DFT results

formula  symmetry  case  theory  result  observed
ZrS3 (zirconium sulfide)  #63  at p = 1.5 GPa  optB86b-vdW  reciprocal of the direction-averaged inverse hole effective mass 1.182 m₀  ZrS3 (P21/m) at ambient pressure: hole mass 0.87 m_e (along b, nano-ARPES)
La-Mg-Pd compound La3MgPd2  #123  -  DFT (r2SCAN)  average volume of lanthanum atoms by Bader partitioning 25.5 Å^3; average volume of magnesium atoms by Bader partitioning 29.3 Å^3; average volume of palladium atoms by Bader partitioning 28.4 Å^3  -
CdPtF6 (cadmium platinum fluoride)  #148  electron transport  HSE06+SOC  S at carrier concentration 1e+18 cm⁻³ and T = 900 K -809 uV/K; S at carrier concentration 1e+19 cm⁻³ and T = 900 K -610 uV/K; S at carrier concentration 1e+20 cm⁻³ and T = 900 K -412 uV/K; S at carrier concentration 1e+21 cm⁻³ and T = 900 K -215 uV/K  -
KTlGeF6  #149  -  DFT (r2SCAN)  volume per atom 18.7 Å^3/atom  -